We ran r2SCAN on Mg₂CoIrGe₂ (Ibam) and found that its formation energy from the elements is -0.34 eV atom⁻¹.
When TiMnCoGa (Pmmm) is calculated with r2SCAN, the formation energy from the elements is -0.30 eV atom⁻¹.
We ran WC on ordered Ba₀.₇₅Ca₀.₂₅ (P4/mmm) and found that its formation energy from the elements is 0.01 eV atom⁻¹.
When Cs₂CoS₂ (Ibam) is calculated with r2SCAN+rVV10, the formation energy from the elements is -1.07 eV atom⁻¹.
When ordered Ba₀.₅Sr₀.₅GeSe₂ (P2/m) is calculated with PBEsol, the formation energy from the elements is -1.05 eV atom⁻¹.
We ran LAK on scrutinyite (PbO₂) (remark: doubtful: it includes the strain energy of another functional's geometry) and found that its formation energy from the elements is -1.01 eV atom⁻¹. In experiments on it, the formation enthalpy is -63.2 kcal/mol (α, 298 K).
We ran r2SCAN+U on LaCoO3 (C2/c) and found that its formation energy from the elements is -2.54 eV atom⁻¹. Measurements on LaCoO3 (R-3c) find a formation enthalpy of -1232 kJ/mol (powder, 298.15 K, acid solution calorimetry).
We ran r2SCAN on Sr₂CoPdAs₄ (Amm2) and found that its formation energy from the elements is -0.78 eV atom⁻¹.